Computed values

crystal	space group	system	lab value	method	remark	result
Sr$_{3}$Co$_{2}$O$_{5}$Cl$_{2}$	Imm2	-	-	r²SCAN+U	-	rms vibrational amplitude of O in the a direction at 298 K 0.091 angstrom; O rms displacement from equilibrium along b, ⟨u_b²⟩^(1/2), at 298 K 0.105 angstrom; rms thermal displacement of O atoms parallel to c at 298 K 0.099 angstrom; rms vibrational amplitude of Cl in the a direction at 298 K 0.099 angstrom; Cl rms displacement from equilibrium along b, ⟨u_b²⟩^(1/2), at 298 K 0.114 angstrom; rms thermal displacement of Cl atoms parallel to c at 298 K 0.098 angstrom
HfZrMoZn	P4mm	-	-	DFT-r2SCAN	-	reflectance at 450 nm 48 %; reflectance at 550 nm 45 %; reflectance at 633 nm 48 %; reflectance at 650 nm 48 %
Fe$_{2}$NiPt$_{8}$	C2/m	-	-	DFT-r2SCAN	-	DOS at the Fermi level (SOC included) 0.72 per eV per atom; cohesive energy including spin-orbit coupling 5.19 eV/atom
Ba$_{2}$Au$_{6}$AlSi	Immm	-	-	DFT-r2SCAN	-	real part of the dielectric function at 633 nm -4.0; ε$_{2}$ at 633 nm 12
PbBi2Te4 on BiOI	-	-	-	HSE06 with r²SCAN's spin-orbit shift	-	calculated energy gap of the bottom layer 2.01 eV
K$_{10}$Ge(PO$_{4}$)$_{4}$	P1	-	-	r²SCAN+rVV10	-	mean atomic volume 17 Å³ per atom
Ba$_{3}$RhAg$_{2}$	Pnma	-	-	DFT-r2SCAN	-	average Bader charge of Ba 1.10 e; average Bader charge of Rh -1.21 e; average Bader charge of Ag -1.04 e
Ba2Hf7O16	R-3	-	-	DFT-r2SCAN	-	G-modulus 90 GPa; elastic modulus (E) 235 GPa
CsCuTe$_{3}$	C2/c	-	-	r²SCAN+rVV10	-	Cs 5p PDOS per atom integrated over occupied states 6.0; DOS-weighted average of E − E$_{VBM}$ over occupied Cs 5p states -8.80 eV; Cu 3d PDOS per atom integrated over occupied states 9.8; DOS-weighted average of E − E$_{VBM}$ over occupied Cu 3d states -2.56 eV; Te 5s PDOS per atom integrated over occupied states 1.9; DOS-weighted average of E − E$_{VBM}$ over occupied Te 5s states -11.28 eV
crystalline Hf3WN4 on amorphous ZrO2 with 2 O/nm² between them	-	-	-	DFT-r2SCAN	a learned potential made the glass; this method failed its lab check	EWF 3.587 eV
Co(0001) on a PbWO$_{4}$(101) substrate	-	-	-	r²SCAN+rVV10 with HSE06 band edges	-	barrier height Φ$_{Bn}$ 1.92 eV
LaRu	P6$_{3}$/mmc	-	-	rSCAN	-	mean Fermi velocity ⟨v$_{F}$⟩ 6.277 10⁵ m/s
Hf$_{5}$Sn$_{3}$O	P6$_{3}$/mcm	tin-119 Mössbauer spectra	-	DFT-r2SCAN	-	isomer shift (IS) at the Sn site relative to CaSnO$_{3}$ or SnO$_{2}$ 1.58 mm/s; ΔE$_{Q}$(Sn) 1.20 mm/s; V$_{zz}$(Sn) 12.6 ×10²¹ V/m²; EFG asymmetry (Sn) 0.99
AgCu2Zn3	P4/mmm	neutral Ag-on-Zn antisite (14-fold site), 24-atom cell, from the pure elements	-	rev-vdW-DF2	doubtful: it includes the strain energy of another functional's geometry	formation energy E$_{f}$ 0.5 eV
tetragonal perovskite strontium hafnium oxide	-	-	-	DFT-PBEsol	-	lowest zone-center optical phonon frequency (negative if imaginary) -79.73 cm⁻¹; one-third of the trace of the high-frequency dielectric tensor 4.485; directionally averaged long-wavelength refractive index 2.118; signed birefringence (n$_{ε}$ − n$_{ω}$) 0.034
Cu3Sn	R-3m	-	Cu3Sn (Cmcm): Young's modulus = 108.3 GPa (polycrystal, static compression test); Cu3Sn (Pmmn): shear modulus = 46.7 GPa (ultrasonic pulse-echo), bulk modulus = 113.8 GPa (ultrasonic pulse-echo); Cu3Sn (orthorhombic Cu3Ti type, Pmmn): density = 8.9 g/cm³; Cu3Sn (phase not stated): Poisson's ratio = 0.3 (296 K)	DFT-r2SCAN	-	G-modulus 37.4 GPa; elastic modulus (E) 101 GPa; Poisson coefficient 0.36; calculated density 8.86 g/cm3; hydrostatic bulk modulus 117 GPa; A^U 1.1
fluorite-type calcium difluoride	-	interstitial Pd diffusion, q=+2, unpaired electrons: 2	-	DFT-HSE06	r2SCAN's barrier changed by -0.37 eV from the smaller supercell to the larger, so it may not be converged in the cell's size	ΔE$_{m}$ for 3D migration 2.30 eV
Y2Ni3Cu4	Fmmm	-	-	DFT-r2SCAN	elastically unstable	elastic constant C$_{44}$ 54.9 GPa; elastic constant C$_{55}$ -51.6 GPa; elastic constant C$_{66}$ 56.6 GPa
VW$_{2}$Co	P4/mmm	-	-	DFT-PBEsol	-	total magnetic moment per atom 0.0 Bohr magnetons per atom
Ti$_{2}$CuIn	P4/mmm	-	-	DFT-r2SCAN	-	imaginary part of the interband dielectric function at 0.5 eV 27; imaginary part of the interband dielectric function at 0.75 eV 30; imaginary part of the interband dielectric function at 1 eV 39; imaginary part of the interband dielectric function at 1.25 eV 26; imaginary part of the interband dielectric function at 1.5 eV 19; imaginary part of the interband dielectric function at 2 eV 20
Cs$_{6}$CaCl$_{8}$	R$\bar{3}$	-	-	r²SCAN+rVV10	-	VB1–VB2 splitting 0.00 eV
Ni$_{4}$Rh$_{5}$	I4/mmm	-	-	DFT-r2SCAN	-	spectral extent of optical hyperbolicity 0.00 eV; mean interband ε″ (800–2500 nm) 76
Ti$_{2}$NiB$_{2}$	Cmmm	-	-	DFT-r2SCAN	-	calculated electronic band gap 0.0 eV
TiNi2Sn	Fm-3m	-	-	MACE-MPA-0 (machine-learned potential)	-	lowest zone-center optical phonon frequency (negative if imaginary) 101.5 cm⁻¹
Zr3IrAu2Zn3	P-62m	-	-	DFT-r2SCAN	-	ratio of absorption cross-section to particle volume for a small sphere suspended in water at wavelengths of 400 to 700 nm 12 μm²/μm³; ratio of absorption cross-section to particle volume for a small sphere suspended in water at wavelengths of 700 to 1350 nm 6.6 μm²/μm³
AlGaS$_{3}$	Cc	-	-	WC	-	mean atomic volume 21 Å³ per atom
Ca$_{6}$Bi$_{3}$P	P2$_{1}$/c	-	-	r²SCAN + spin-orbit coupling	-	valence-band spin-splitting energy 0.00 meV; valence-band spin-splitting strength α$_{v}$ 0.00 eV Å; spin-orbit-induced spin splitting in the conduction band 0.00 meV; SOC-induced spin-splitting parameter α (conduction band) 0.00 eV Å
Sc$_{2}$SnS	R$\bar{3}$m	-	-	DFT-r2SCAN	-	V$_{zz}$(Sc) -0.58 ×10²¹ V/m²; EFG asymmetry (Sc) 0.00; absolute value of eQV_zz/h at the scandium nucleus 3.06 MHz; maximum scandium nuclear quadrupole resonance (NQR) frequency 0.656 MHz; V$_{zz}$(Sn) -29.4 ×10²¹ V/m²; EFG asymmetry (Sn) 0.00
Y$_{5}$Al$_{4}$	C2/m	-	-	DFT-r2SCAN	-	resistivity × MFP, worst axis 41.7 ×10⁻¹⁶ Ω m²; spin polarisation of the current 45 %
ZnO(11$\bar{2}$0) on BaCu$_{2}$O$_{2}$(100)	-	-	-	r²SCAN+rVV10	-	ideal work of separation (W$_{sep}$) 1.61 J/m^2; minimum distance across the interface d$_{min}$ 1.84 angstrom; potential step due to the interface dipole 1.86 eV
Li$_{2}$SrSnBr$_{6}$	C2/c	-	-	r²SCAN+rVV10	-	calculated min. direct gap 3.73 eV; calculated energy gap including spin-orbit interaction 3.61 eV
Sr3TaN3	P63/m	-	-	DFT-r2SCAN	-	formation energy from the elements -1.1 eV/atom